DFT results

RbYTe4 in P4/nbm, tetragonal
functional: r2SCAN+rVV10
electron mass (in the ab plane): 0.41 m_e
electron mass (along c): 5.8 m_e

CsSnBO3 in P2_13, cubic
functional: DFT-r2SCAN
bulk modulus: 24 GPa

ScHfGe4 in Amm2, (010) surface, 3.8 Å film
functional: DFT-HSE06
remark: doubtful: it includes the strain energy of another functional's geometry
surface energy: 1.44 J/m2

body-centered tetragonal In(101)/cubic SrTiO3(100) stack
functional: r2SCAN+rVV10 with HSE06 band edges
remark: this method failed a lab check: a barrier's change between two metals on one substrate
electron barrier: 0.454 eV
hole barrier: 2.88 eV

Na3ReO5 in P3_121, trigonal
functional: DFT-r2SCAN
remark: signs depend on the cell's orientation
electrons' part of the Pockels coefficient (r41): 0.00 pm/V
electrons' part of the Pockels coefficient (r11): -0.21 pm/V

ordered Sn0.25Ge0.75O2 in C2/m, monoclinic, uniaxially strained by -1% along [100]
functional: DFT-r2SCAN
electron effective mass: 0.24 m_e

AcZnAl3 in I4mm, tetragonal
functional: DFT-r2SCAN
volume: 21.6 Å³/atom

layered LiCrO2, collinear AFM, moments changing sign from one (11-20) plane to the next
functional: PBE0
calculated band gap: 5.45 eV

CuMnO2 in C2/m, monoclinic
functional: r2SCAN+U+rVV10
bulk modulus: 134 GPa
measured: bulk modulus 116 GPa (monoclinic distorted delafossite, powder, synchrotron XRD in diamond anvil cell)

β′-Mg9Si5
functional: HSE06 with spin–orbit coupling
undoped Seebeck coefficient with scattering by density of states (900 K): 32 μV/K

Na2InScSe4 in I-4, tetragonal
functional: PET-OMAD-S+D3(BJ) (machine-learned potential)
remark: doubtful: it relaxed to a cell whose proportions differ from the given one's by over 8%
elastic constant C11: 72.11 GPa
elastic constant C12: 32.20 GPa
elastic constant C13: 21.52 GPa
elastic constant C33: 20.01 GPa
elastic constant C44: 7.07 GPa

Sc3Au4Ga4 in Immm, orthorhombic
functional: DFT-r2SCAN
electrons per atom (filled shells, Ga 4p): 2.6
band centre from the Fermi level (filled shells, Ga 4p): -3.32 eV